* orthorhombic NiSi(001) grown on cubic AlSb(110): r²SCAN+rVV10 (remark: this method failed a lab check: work of separation) work of separation per unit area 1.45 J/m²
* Lu4Pd3PtSi4 (C2, No. 5): DFT-r2SCAN average volume per atom 19.2 Å3/atom
* BaGa4O7 (Pmn21), at 300 K: DFT-r2SCAN upper cut-off frequency enclosing 50% of the integrated spectral thermal conductivity κ(ω) for 100 nm grains 68 cm-1, upper cut-off frequency enclosing 90% of the integrated spectral thermal conductivity κ(ω) for 100 nm grains 339 cm-1
* (101)-oriented SmMg2H7 surface (P41212, No. 92), outermost layer H (out of Mg2H3), subsurface MgH (out of Mg2H3), Mg, a half-occupied layer of H and H, from the bulk band edges: DFT-r2SCAN (remark: 4f levels left out) E_vac − E_VBM 4.98 eV
* MoOs3 (P63/mmc, No. 194), 189Os Mössbauer spectroscopy: DFT-r2SCAN Os Mössbauer isomer shift with respect to the ¹⁸⁹Ir source -0.85 mm/s
* CaB2C2 (I4/mcm): PET-OMAD-S (machine-learned potential) heat of formation -0.36 eV/atom
* Ti2Ni2AlSb (I-42d): DFT-r2SCAN average volume per atom 16.2 Å3/atom
* La3YPt8 (R3m): DFT-r2SCAN plasma frequency 2.82 eV, rms electron group velocity at EF 4.70 ×10⁵ m/s, product of electrical resistivity ρ and carrier mean free path λ 29.9 ×10⁻¹⁶ Ω m², min. plasma freq. 2.67 eV, largest principal value of ωp 2.89 eV, resistivity–mean free path product along the best axis 28.6 ×10⁻¹⁶ Ω m²
* LiMgSb (P63mc): PBEsol on HSE06 bands + SOC orientation-averaged electron mobility at room temperature 115.6 cm²/Vs, mobility of electrons within the basal plane at room temperature 103.0 cm²/Vs, μn (∥ c, T = 300 K) 140.9 cm²/Vs, hole mobility at room temperature averaged over x, y and z 135.0 cm²/Vs, μh in the basal plane at room temperature 71.94 cm²/Vs, μh along c at room temperature 261.0 cm²/Vs
* alpha-MnAs (P63/mmc, No. 194): HSE06+D3 Mn spin moment 4.12 μ_B, As spin moment 0.24 μ_B [measured: ordered moment = 3.3 μB (for Mn, at 4 K, by neutron diffraction), ordered moment = 0.23 μB (NiAs type, for As, antiparallel to Mn moment, ferromagnetic state, neutron diffraction)]
* AmV(PO4)2 (C2/m, No. 12): DFT-HSE06 largest absolute integrated magnetization in any Am atomic sphere 5.54 μ_B, largest absolute integrated magnetization in any V atomic sphere 1.51 μ_B
* Mg3Y3IrCuZn (P3), neutral C interstitial, 27-atom cell: DFT-r2SCAN near-Fermi-level density of states (DOS, window half-width ≈ 0.4 eV) 0.662 states/eV per atom
* Pb2GeTeSe2 (P3m1, No. 156): G0W0 with spin-orbit coupling calculated bandgap 0.56 eV
* NaTlUS3 (P21/m, No. 11): DFT-HSE06 calculated lowest direct bandgap 1.95 eV
* Ca3GaAlSi2 (Imm2, No. 44): DFT-r2SCAN imaginary dielectric function ε2 (interband only) at 3 eV 13, imaginary dielectric function ε2 (interband only) at 5 eV 6.7
* Co5Al4Si (P4/mmm), (110) surface, ending in Co5Al4Si over Co5Al4Si: DFT-r2SCAN shift of the outer Al atoms toward the vacuum, relative to the slab midplane 0.08 angstrom, shift of the outer Si atoms toward the vacuum, relative to the slab midplane 0.09 angstrom
* Ni2Pd4Cu3Sn3 (P3m1, No. 156), under an applied pressure of 6 GPa: DFT-r2SCAN average volume per atom 14.3 Å3/atom
* W2MoGeC4 (P3m1, No. 156): DFT-PBEsol lowest zone-centre optic mode frequency (negative when imaginary) 45.73 cm-1
* LuCuO2 (P63/mmc, No. 194): r²SCAN shifted to the HSE06 gap n∞ 2.08, electronic dielectric constant 4.34, optical constant n at 589 nm 2.16, optical anisotropy Δn in the long-wavelength limit 0.147, birefringence Δn at 589 nm 0.184, νd 19
* beta-Si3N4 (P63/m), Ge on Si's site next to Si on N's site: DFT-HSE06 (remark: Ge_Si–Si_N can rearrange into a lower defect) metastable trap level Et − Ev (2−/−) 5.77 eV, metastable trap depth Ec − Et (2−/−) 0.01 eV
* Ba2(C3O3N3)(OCN) (P-1), electrons: r²SCAN + SOC absolute Seebeck coefficient S(T = 600 K) at doping level N = 1e+18 cm⁻³ -684 μV/K, absolute Seebeck coefficient S(T = 600 K) at doping level N = 1e+19 cm⁻³ -486 μV/K, absolute Seebeck coefficient S(T = 600 K) at doping level N = 1e+20 cm⁻³ -288 μV/K, absolute Seebeck coefficient S(T = 600 K) at doping level N = 1e+21 cm⁻³ -93 μV/K
* La4SiBiTe2 (P2/m, No. 10): r²SCAN+rVV10 λ_dip (reflectance) 620 nm, R_min at the reflectivity dip 31 %
* SrMg8Ag4 (I4/mmm, No. 139): DFT-r2SCAN heat of formation -0.16 eV/atom
* cubic PbF2(110)/cubic RbBr(110) interface: r²SCAN+rVV10 with HSE06 band edges valence band discontinuity ΔEv (positive if higher in PbF2) -0.71 eV